Computed values

According to r2SCAN+U, Na3CoF6 (No. 14) has an atomic volume of 12.1 Å3/atom.
At the PET-OMat-S (machine-learned potential) level, rock-salt LuS (No. 225) (-0.75% biaxial strain in the (001) plane) shows an atomic volume of 19.2 Å3/atom. In the lab, unstrained LuS (Fm-3m) shows a volume of 18.85 Å³/atom (diffraction).